crystal	symmetry	system	functional	remark	magnetic moment [Bohr magnetons per atom]	experiment
orthorhombic VRh3Zn2	Cmmm	-	DFT-r2SCAN	-	0.00	-
Sn4O(PO4)2	I-42m	-	r²SCAN+rVV10	-	0.00	-
orthorhombic Cr2O3	Pbcn	-	r²SCAN+U	-	0.00	-
monoclinic ScFeP	P21/m	-	DFT-r2SCAN	-	0.67	-
InMnGaCl6	P312	spins ferromagnetic	DFT-r2SCAN	-	0.56	-
orthorhombic Fe5Pb	Cmmm	-	WC	-	2.07	-
orthorhombic CaCo2O4	Cmcm	-	r²SCAN+U	-	0.00	-
Fe2MnSi	Fm-3m	-	vdW-DF-cx	in its own antiferromagnetic order	0.00	saturation moment per atom = 0.575 μB (saturation magnetization)